Calculated properties

Task: estimate the PET-MAD-S 1.6 (machine-learned potential) result for Cs2PbCl2At2 (I4/mmm) (remark: without LO-TO splitting).
Answer: maximum zone-center phonon frequency (no LO-TO splitting) 124 cm^-1

Task: estimate the r²SCAN result for Ti2Ru3Sb2 (R3m) (remark: without LO-TO splitting).
Answer: maximum zone-center phonon frequency (no LO-TO splitting) 271 cm^-1

Task: estimate the GGA-PBEsol result for diiron carbide (I4/mcm) (remark: without LO-TO splitting).
Answer: maximum zone-center phonon frequency (no LO-TO splitting) 473 cm^-1

Task: estimate the HSEsol result for C54 titanium disilicide (Fddd) (uniaxial strain ∥ [100]: +2.4%, transverse dimensions constant) (remark: without LO-TO splitting).
Answer: maximum zone-center phonon frequency (no LO-TO splitting) 447 cm^-1

Q: What does GGA-PBEsol give for ordered Ga0.8Al0.2As0.6Sb0.4 (R3m) ((10-10) plane strained biaxially by +2.4%) (remark: without LO-TO splitting)?
A: The maximum zone-center phonon frequency (no LO-TO splitting) is 340 cm^-1.

Task: estimate the GGA-PBEsol result for LaSb2B2N (I4/mmm) (remark: without LO-TO splitting).
Answer: maximum zone-center phonon frequency (no LO-TO splitting) 1462 cm^-1

Task: estimate the GGA-PBEsol result for InGa6As7 (I-4m2) (remark: without LO-TO splitting).
Answer: maximum zone-center phonon frequency (no LO-TO splitting) 273 cm^-1

Q: What does r²SCAN give for Pb2MgSnTe4 (R3m) (remark: without LO-TO splitting)?
A: The maximum zone-center phonon frequency (no LO-TO splitting) is 197 cm^-1.

Q: What does r²SCAN+rVV10 give for ordered AgInTe0.5S1.5 (C2) (remark: without LO-TO splitting)?
A: The maximum zone-center phonon frequency (no LO-TO splitting) is 315 cm^-1.

Task: estimate the GGA-PBEsol result for lead diselenide (I4/mcm) (uniaxial [100] strain of +0.75%) (remark: without LO-TO splitting).
Answer: maximum zone-center phonon frequency (no LO-TO splitting) 258 cm^-1

Task: estimate the GGA-PBEsol result for Pb4MgS3Se2 (I4mm) (remark: without LO-TO splitting).
Answer: maximum zone-center phonon frequency (no LO-TO splitting) 266 cm^-1

Task: estimate the r²SCAN result for Ba3Si6O9N4 (P3) (remark: without LO-TO splitting).
Answer: maximum zone-center phonon frequency (no LO-TO splitting) 1045 cm^-1

Task: estimate the MACE-MPA-0 (machine-learned potential) result for Al3BNP3 (Cm) (external pressure of 4 GPa) (remark: without LO-TO splitting).
Answer: maximum zone-center phonon frequency (no LO-TO splitting) 645 cm^-1

Q: What does BEEF-vdW give for RbHSe (P21/m) (remark: without LO-TO splitting)?
A: The maximum zone-center phonon frequency (no LO-TO splitting) is 2297 cm^-1.

Q: What does GGA-PBEsol give for CaYC4 (Cmmm) (uniaxial strain ∥ [001]: +3%, transverse dimensions constant) (remark: without LO-TO splitting)?
A: The maximum zone-center phonon frequency (no LO-TO splitting) is 1776 cm^-1.

Task: estimate the r²SCAN result for BaPr2In2O7 (P42/mnm) (remark: without LO-TO splitting).
Answer: maximum zone-center phonon frequency (no LO-TO splitting) 677 cm^-1

As measured, unstrained ZnS (F-43m) has a highest zone-centre phonon of 277 cm⁻¹ (Raman scattering at room temperature).
Task: estimate the GGA-PBEsol result for zinc(II) sulfide (R3m) (+4.5% equibiaxial strain in (0001), other strain components zero) (remark: without LO-TO splitting).
Answer: maximum zone-center phonon frequency (no LO-TO splitting) 311 cm^-1

Q: What does GGA-PBEsol give for TaCu3Zn2 (P4/mmm) (remark: without LO-TO splitting)?
A: The maximum zone-center phonon frequency (no LO-TO splitting) is 225 cm^-1.

Task: estimate the PET-OMat-S (machine-learned potential) result for ZrTaAs2 (P-6m2) (remark: without LO-TO splitting).
Answer: maximum zone-center phonon frequency (no LO-TO splitting) 255 cm^-1

Q: What does r²SCAN give for Nb3Ga2 (P4/mbm) (remark: without LO-TO splitting)?
A: The maximum zone-center phonon frequency (no LO-TO splitting) is 315 cm^-1.

Q: What does r²SCAN+rVV10 give for BiAsS3 (Pnma) (remark: has imaginary modes; without LO-TO splitting)?
A: The maximum zone-center phonon frequency (no LO-TO splitting) is 366 cm^-1.

Task: estimate the PET-OMat-S (machine-learned potential) result for BaSrRhPb (R3m) (remark: without LO-TO splitting).
Answer: maximum zone-center phonon frequency (no LO-TO splitting) 149 cm^-1

Measurements on unstrained YVO4 (I41/amd) find a highest zone-centre phonon of 890 cm⁻¹ (spontaneous Raman).
Q: What does r²SCAN give for wakefieldite (yttrium orthovanadate) (strained +1.5% in shear between [001] and [100]) (remark: without LO-TO splitting)?
A: The maximum zone-center phonon frequency (no LO-TO splitting) is 915 cm^-1.

Task: estimate the GGA-PBEsol result for Ga2AlN2As (P3m1) (at 6 GPa) (remark: without LO-TO splitting).
Answer: maximum zone-center phonon frequency (no LO-TO splitting) 705 cm^-1

Task: estimate the HISS+SOC result for Ba2SbZnN (P4/mmm) (remark: without LO-TO splitting).
Answer: maximum zone-center phonon frequency (no LO-TO splitting) 361 cm^-1

Q: What does GGA-PBEsol give for CoBi (P6_3/mmc) (remark: without LO-TO splitting)?
A: The maximum zone-center phonon frequency (no LO-TO splitting) is 228 cm^-1.

Q: What does r²SCAN+rVV10 give for C8H8Cl2CoN4 (I4_122) (remark: without LO-TO splitting)?
A: The maximum zone-center phonon frequency (no LO-TO splitting) is 3225 cm^-1.

Task: estimate the r²SCAN result for SrIn2O4 (Pnma) (+1.2% uniaxial strain along [001]) (remark: without LO-TO splitting).
Answer: maximum zone-center phonon frequency (no LO-TO splitting) 591 cm^-1

Q: What does PET-MAD-S 1.6 (machine-learned potential) give for Rb2LiAlF6 (P-3m1) (-3% biaxial strain in the (11-20) plane, other dimensions held) (remark: without LO-TO splitting)?
A: The maximum zone-center phonon frequency (no LO-TO splitting) is 766 cm^-1.

Task: estimate the GGA-PBEsol result for Hf2Ge (I4/mcm) (strained +1.5% in shear between [001] and [110]) (remark: without LO-TO splitting).
Answer: maximum zone-center phonon frequency (no LO-TO splitting) 259 cm^-1

Task: estimate the r²SCAN+U result for Sr3CoSb2O9 (C2/m) (remark: has imaginary modes; without LO-TO splitting).
Answer: maximum zone-center phonon frequency (no LO-TO splitting) 767 cm^-1

Q: What does r²SCAN give for HgTl2PbCl4 (C2/m) ((100) plane strained biaxially by -3%) (remark: without LO-TO splitting)?
A: The maximum zone-center phonon frequency (no LO-TO splitting) is 202 cm^-1.